Calculated properties

Formula, Symmetry, Case, measured, Functional, Remark, Result
rock-salt lithium chloride, Fm3̄m, biaxially strained by +1.2% in the (001) plane, unstrained LiCl (Fm-3m): band gap = 9.4 eV, GW (G0W0@LDA), -, calculated Eg (direct) 9.088 eV
YPd₂Al₃ intermetallic, P6/mmm, -, -, the RPA on formation and cohesion (on PBEsol's orbitals), -, E_f (RPA) -0.89 eV per atom; E_coh (RPA) 4.34 eV per atom
Cs3NbSe2S2, Fmm2, -, -, "Boltzmann transport at a constant relaxation time (r2SCAN's bands fitted to HSE06's, with spin-orbit coupling)", -, "(S²σ)_max for electron doping (CRTA, τ = 10 fs, T = 600 K) 17.7 μW/(cm K²); best-axis power factor S²σ at optimal electron doping at 600 K for a relaxation time of 10 fs 21.1 μW/(cm K²); peak thermoelectric power factor (PF) for holes at 600 K with a constant relaxation time of 10 fs 4.5 μW/(cm K²); p-type PF_max (best axis, 600 K, τ = 10 fs) 5.3 μW/(cm K²); electron conductivity effective mass at n = 10²¹ cm⁻³ and 600 K 1.59 m0; Seebeck coefficient at 600 K and an electron concentration of 10²¹ cm⁻³ in the constant relaxation time approximation -95 uV/K"
La2C2H, C2/c, -, -, r²SCAN, -, ΔEf -0.5 eV per atom
LuCo₄Ge₂ (lutetium cobalt germanide), P4₂/mnm, -, -, r²SCAN, -, maximum on-site magnetic moment 1.66 μB; magnetization 0.74 T; modulus of the electron spin polarization P(EF) 39 %; energy by which FM order is favored over the best competing order 59 meV per magnetic atom
Rb3LaF6, P21/c, -, -, r²SCAN, -, ΔEf -3.5 eV per atom
Fe3Ge, Pm-3m, -, -, r²SCAN, -, ρ 8.11 g cm⁻³; decomposition energy (negative if stable) -27 meV atom⁻¹; E_coh per atom 4.54 eV per atom; DOS(EF) 0.35 per eV per atom
LaCoH₆ (lanthanum cobalt hydride), R3̄m, -, -, HSE, -, "calculated smallest direct band-gap energy Eg,dir 3.47 eV"
BeAl2SnAs4, I-4, -, -, r²SCAN, -, average volume per atom 23 Å3/atom
TlAgCdSe₂ (thallium silver cadmium selenide), I4̄m2, -, -, "PBEsol, harmonic", -, "lowest zone-centre optic phonon wavenumber calculated with PBEsol (negative when imaginary) 22 1/cm; highest Γ-point phonon frequency without LO-TO splitting (PBEsol) 161 1/cm; lowest cell-doubling zone-boundary phonon frequency from PBEsol (imaginary frequencies given as negative) 16 1/cm; PBEsol minimum phonon frequency ω_min (negative if imaginary, otherwise set to 0) 0 1/cm; PBEsol highest phonon frequency ω_max 183 1/cm; average phonon frequency (PBEsol) 84 1/cm"
fluorite-type niobium dihydride, Fm3̄m, +1.2% uniaxial deformation along [001], -, r²SCAN, -, electron-phonon resistivity at 300 K 14 μΩ·cm
Li2La3I5, P-3m1, -, -, "PBEsol, Reuss's bound at 300 K", -, Reuss-averaged bulk modulus at 300 K (PBEsol) 35 GPa
Ge₃O₃(BO₃)₂, P6̄m2, -, -, GGA-PBE, -, ρ 1.67 g cm⁻³; decomposition energy (negative if stable) 105 meV atom⁻¹; E_coh per atom 5.46 eV per atom
dipotassium triselenide, Pnma, -, "K2Se3 (Cmc21): density = 3.31 g/cm³ (directly measured, not X-ray density)", HSE, -, "calculated smallest direct band-gap energy Eg,dir 1.77 eV; ρ 3.29 g cm⁻³"
B2 PdCu, Pm-3m, -, -, SCAN, doubtful, D(E) averaged from about 0.2 eV below to about 0.2 eV above EF 0.604 states/eV per atom
SrSnP₂Se₆, P2₁, -, -, "r2SCAN+rVV10, for one domain at 0 K", -, abs(d33) 0.0 pC/N
potassium bromoplatinite, P4/mmm, "+2% (001) biaxial strain, out-of-plane dimension fixed", -, GGA-PBEsol, -, average electron effective mass 0.73 m0
YCo₂Si₂ (yttrium cobalt silicide), I4/mmm, -, -, LAK, -, D(E) averaged from about 0.2 eV below to about 0.2 eV above EF 0.362 states/eV per atom
cubic barium difluoride, -, -, -, LDA, -, lowest zone-center optical phonon frequency (negative if imaginary) 202.4 1/cm
NaCa₄Nb₃S₁₂ (sodium calcium niobium sulfide), P2₁/c, -, -, r²SCAN, -, ρ 2.56 g cm⁻³; E_coh per atom 4.81 eV per atom
beta-elemental tin, -, -, -, GGA-PBE, -, "D(E) averaged from about 0.2 eV below to about 0.2 eV above EF 0.505 states/eV per atom; mean Fermi velocity ⟨vF⟩ 12.30 10⁵ m/s; isotropically averaged Drude plasma energy 8.805 eV; bare in-plane plasma frequency ωp,ab 9.120 eV; ħω_p,c 8.139 eV; (ρλ)_avg over directions 8.666 10⁻¹⁶ Ω m²"
lead carbodiimide, Pnma, -, density = 6.6 g/cm³ (293 K), r2SCAN+rVV10, -, ρ 6.61 g cm⁻³; decomposition energy (negative if stable) 53 meV atom⁻¹; E_coh per atom 5.07 eV per atom
NbMoAlC (niobium molybdenum aluminum carbide), P6̄m2, -, -, GGA-PBEsol, -, lowest zone-center optical phonon frequency (negative if imaginary) 81.68 1/cm; phonon-limited basal-plane resistivity at 300 K 15.31 μΩ·cm; phonon resistivity ρph parallel to c at T = 300 K 59.79 μΩ·cm; electron-phonon coupling parameter 0.350; electronic MFP λe (T = 300 K) 7.668 nm
Li₂BiInS₄ (lithium bismuth indium sulfide), Imma, -, -, r²SCAN, -, ΔEf -1.0 eV per atom